We ran hybrid DFT (HSE06) on C7H11N3O4 (P21) and found that its computed band gap is 5.52 eV.
When Mg2ZnCd3Se3Te3 (Cm) is calculated with HSE12, the computed band gap is 1.77 eV.
When FeB-type HfSi is calculated with hybrid DFT (HSE06), the computed band gap is 0.00 eV.
We ran r2SCAN+rVV10 on PbSn5Cl12 (C2/m) and found that its computed band gap is 2.34 eV.
When Ca3Zn2Ga (P4/mmm) (-1% equibiaxial strain in (100)) is calculated with hybrid DFT (HSE06), the computed band gap is 0.00 eV.
When a random substitutional alloy of CdSeTe (Te fraction 0.75) (P63mc) is calculated with hybrid DFT (HSE06), the computed band gap is 1.49 eV.
When Pb2MgO5 (Cmcm) is calculated with hybrid DFT (HSE06), the computed band gap is 1.44 eV.
We ran hybrid DFT (HSE06) on TlInAt2 (R-3m) and found that its computed band gap is 1.48 eV.
We ran hybrid DFT (HSE06) on Cu2GeO3 (Amm2) and found that its computed band gap is 1.89 eV.
We ran WC on LaAuSbH (P3m1) and found that its computed band gap is 0.20 eV.
We ran PBEsol0 on Ca2CdPSb (Cmc21) and found that its computed band gap is 1.94 eV.
When Na4BeP2 (R-3m) is calculated with hybrid DFT (HSE06), the computed band gap is 1.67 eV.
When HfPd7 (Fm-3m) (under 3 GPa) is calculated with LAK, the computed band gap is 0.00 eV.
We ran r2SCAN+D4 on 21R-SiC ([1-100]–[0001] shear strain: +6.75%) and found that its computed band gap is 1.85 eV. Measurements on unstrained SiC (21R, R3m) find a band gap of 2.86 eV (4.2 K, indirect, exciton gap (exciton binding energy not added)).
We ran hybrid DFT (HSE06) on BiFe2SnO6 (P1) and found that its computed band gap is 1.59 eV.
We ran r2SCAN+rVV10 on Ag6TeS2 (C2/m) and found that its computed band gap is 0.00 eV.
We ran hybrid DFT (HSE06) on ZnVMoO4 (C2/c) and found that its computed band gap is 1.94 eV.
We ran DFT (r2SCAN) on ScBeZn (P-6m2) and found that its computed band gap is 0.00 eV.
When K3Ta2AsSe11 (Cc) is calculated with vdW-DF2, the computed band gap is 1.12 eV.
We ran DFT-PBEsol on Nb3Co4Cu (I4/mmm) and found that its computed band gap is 0.00 eV.
We ran hybrid DFT (HSE06) on SrPdCu4 (P-6m2) and found that its computed band gap is 0.00 eV.
When VCrGaC (P-3m1) is calculated with DFT-PBEsol, the computed band gap is 0.00 eV.
When KNaNb2O6 (Pm) (-0.75% equibiaxial strain in (001)) is calculated with DD-PBE0, the computed band gap is 3.88 eV.
We ran B1WC on Ba3Bi2O5Se (P4/mmm) (on the lattice of Ba3In2O5Se) and found that its computed band gap is 0.81 eV.
When RbPb2Br5 (I4/mcm) is calculated with hybrid DFT (HSE06), the computed band gap is 3.82 eV. When it is measured, the optical gap is 3.51 eV (tetragonal layered, powder, optical absorption spectroscopy).
We ran HSEsol on Pb2VO2(SeO3)2Cl (P21) and found that its computed band gap is 2.52 eV. In the lab, Pb2VO2(SeO3)2Cl (monoclinic) shows a band gap of 2.41 eV.
When Pa2Se4Cl (Ima2) is calculated with hybrid DFT (HSE06), the computed band gap is 1.14 eV.
When LaScAl2O6 (P4/mmm) ([100]–[001] shear strain: +2.25%) is calculated with GW (G0W0@PBE), the computed band gap is 3.57 eV.
We ran hybrid DFT (HSE06) on K2NaFeCl6 (Fm-3m) and found that its computed band gap is 3.05 eV.
We ran DFT-PBEsol on Fe5Ni6Sn (C2/m) and found that its computed band gap is 0.00 eV.
When FrCmCl4 (P-1) is calculated with hybrid DFT (HSE06), the computed band gap is 5.90 eV.
We ran PBEsol+DMFT on CaPd2As3P (Imm2) and found that its computed band gap is 0.00 eV.